Calculated properties

Calculations on spinel cadmium indium oxide (+2% biaxial strain in the (110) plane) with PBEsol (remark: doubtful) yield a mean electronic relative permittivity of 5.194 and a long-wavelength refractive index (mean over directions) of 2.279.

Calculations on orthorhombic strontium scandate in #63 with r2SCAN+D3(BJ)-ATM yield a mean electronic relative permittivity of 4.203 and a long-wavelength refractive index (mean over directions) of 2.050.

Calculations on monoclinic Ag2VPO6 in #12 (-1% biaxial strain in the (010) plane) with r2SCAN yield a mean electronic relative permittivity of 4.685 and a long-wavelength refractive index (mean over directions) of 2.165.

Calculations on LiScSnPbO6 in R3 with PBEsol yield a mean electronic relative permittivity of 5.381, a long-wavelength refractive index (mean over directions) of 2.320 and a birefringence (extraordinary less ordinary index) of 0.037.

With PBEsol, we obtain for Cs6Ag3AuI2 in I4mm (remark: doubtful) a mean electronic relative permittivity of 5.981 and a long-wavelength refractive index (mean over directions) of 2.446.

Calculations on tetragonal MgAl2Se4 in #121 with EV93 yield a mean electronic relative permittivity of 5.067, a long-wavelength refractive index (mean over directions) of 2.251 and a birefringence (extraordinary less ordinary index) of -0.087.

Calculations on orthorhombic YSc2In2N5 in #44 with PBEsol (remark: doubtful) yield a mean electronic relative permittivity of 9.502, a mean lattice thermal conductivity at 300 K of 7.598 W/(m K), a mean lattice thermal conductivity at 300 K with a single isotope of each element of 7.600 W/(m K) and a long-wavelength refractive index (mean over directions) of 3.083.

Calculations on monoclinic In2HfBr6 in #12 with r2SCAN yield a mean electronic relative permittivity of 4.403 and a long-wavelength refractive index (mean over directions) of 2.098.

Calculations on Ca3SrNb2O9 in P-3m1 with r2SCAN yield a mean electronic relative permittivity of 3.686, a long-wavelength refractive index (mean over directions) of 1.920 and a birefringence (extraordinary less ordinary index) of -0.156.

With PBEsol, we obtain for hexagonal caesium chloride in #194 a mean electronic relative permittivity of 2.519, a long-wavelength refractive index (mean over directions) of 1.587 and a birefringence (extraordinary less ordinary index) of 0.029. Experimentally, CsCl (Pm-3m) has an electronic permittivity of 2.6 (square of refractive index). Experimentally, CsCl (cubic, Pm-3m) has a refractive index of 1.64 (single crystal, at 589 nm, 298 K).

With r2SCAN+D3(BJ)-ATM, we obtain for LiNbO3-type magnesium metatitanate (-1% uniaxial strain along [11-20]) a mean electronic relative permittivity of 4.691 and a long-wavelength refractive index (mean over directions) of 2.166. Measurements on unstrained MgTiO3 (geikielite (hexagonal), R-3) find a refractive index of 2.19 (mean index).

Calculations on rhombohedral CsRb2SbF6 in #146 with PBEsol yield a mean electronic relative permittivity of 2.377, a long-wavelength refractive index (mean over directions) of 1.542 and a birefringence (extraordinary less ordinary index) of -0.026.

Calculations on rhombohedral NaCa2InBr6 in #146 with r2SCAN yield a mean electronic relative permittivity of 3.262, a long-wavelength refractive index (mean over directions) of 1.806 and a birefringence (extraordinary less ordinary index) of -0.030.

With PBEsol, we obtain for triclinic Sn3Pb5O12 in #1 (+0.5% biaxial strain in the (001) plane) (remark: doubtful) a mean electronic relative permittivity of 7.425 and a long-wavelength refractive index (mean over directions) of 2.725.

Calculations on tetragonal B2NP in #115 with PBEsol (remark: doubtful) yield a mean electronic relative permittivity of 8.418 and a long-wavelength refractive index (mean over directions) of 2.901.

With r2SCAN+D3(BJ)-ATM, we obtain for rhombohedral RbIrS2 in #160 a mean electronic relative permittivity of 7.742 and a long-wavelength refractive index (mean over directions) of 2.783.

With r2SCAN+D3(BJ), we obtain for InGaP2 in Cmmm (at 3 GPa) a mean electronic relative permittivity of 8.733 and a long-wavelength refractive index (mean over directions) of 2.955.

Calculations on Ba4N2FI in R-3m (on the lattice of Ba4N2FBr) with PBEsol (remark: doubtful) yield a mean electronic relative permittivity of 6.099 and a long-wavelength refractive index (mean over directions) of 2.470.

Calculations on trigonal InGa5N6 in #157 with PBEsol yield a mean electronic relative permittivity of 6.345 and a long-wavelength refractive index (mean over directions) of 2.519.

With PBEsol, we obtain for orthorhombic ordered Mg0.25Cd0.75S0.5Te0.5 in #38 (remark: doubtful) a mean electronic relative permittivity of 7.070 and a long-wavelength refractive index (mean over directions) of 2.659.

Calculations on tetragonal Li2SrSnSe4 in #121 with r2SCAN+D3(BJ)-ATM yield a mean electronic relative permittivity of 5.395, a long-wavelength refractive index (mean over directions) of 2.323 and a birefringence (extraordinary less ordinary index) of -0.051.

With r2SCAN+D3(BJ), we obtain for cubic ordered Cs0.75K0.25H in #221 a mean electronic relative permittivity of 2.836, a long-wavelength refractive index (mean over directions) of 1.684 and a birefringence (extraordinary less ordinary index) of 0.000.

With r2SCAN+D3(BJ), we obtain for monoclinic ordered BeZnSe0.5S1.5 in #5 a mean electronic relative permittivity of 5.434 and a long-wavelength refractive index (mean over directions) of 2.331.

Calculations on chalcopyrite silver aluminum diselenide (at 2 GPa) with HLE16 yield a mean electronic relative permittivity of 4.924 and a long-wavelength refractive index (mean over directions) of 2.219. When AgAlSe2 (chalcopyrite, I-42d) at ambient pressure is measured, the refractive index is 2.47.

With r2SCAN+D3(BJ), we obtain for Na2MgZrS4 in P2/m a mean electronic relative permittivity of 5.470 and a long-wavelength refractive index (mean over directions) of 2.339.

With r2SCAN+D4, we obtain for monoclinic ordered Al0.5Ga1.5SSe2 in #8 a mean electronic relative permittivity of 4.933 and a long-wavelength refractive index (mean over directions) of 2.221.

Calculations on monoclinic Cs4AuCuAs2 in #12 (-1.5% uniaxial strain along [100]) with PBEsol (remark: doubtful) yield a mean electronic relative permittivity of 7.564 and a long-wavelength refractive index (mean over directions) of 2.750.

With AK13, we obtain for orthorhombic SrMg2Zr2O7 in #44 a mean electronic relative permittivity of 3.836 and a long-wavelength refractive index (mean over directions) of 1.959.

With PBEsol, we obtain for Cs2GeF2Cl4 in I4/mmm (+3% biaxial strain in the (001) plane, other dimensions held) a mean electronic relative permittivity of 2.506, a long-wavelength refractive index (mean over directions) of 1.583 and a birefringence (extraordinary less ordinary index) of -0.063.

With PBEsol, we obtain for cubic Sr3PBr3 in #221 (on the lattice of Ca3PBr3) (remark: doubtful) a mean electronic relative permittivity of 6.109.

With BLYP, we obtain for RbCsMgCl4 in I4mm a mean electronic relative permittivity of 2.610, a long-wavelength refractive index (mean over directions) of 1.615 and a birefringence (extraordinary less ordinary index) of -0.015.

With LDA, we obtain for tetragonal lead titanium oxide (+0.75% shear strain between [001] and [100]) a mean electronic relative permittivity of 6.565 and a long-wavelength refractive index (mean over directions) of 2.562. When unstrained PbTiO3 (P4mm) is measured, the electronic permittivity is 6.25 and the refractive index is 2.668 (ceramic, at 633 nm, 300 K, ellipsometry).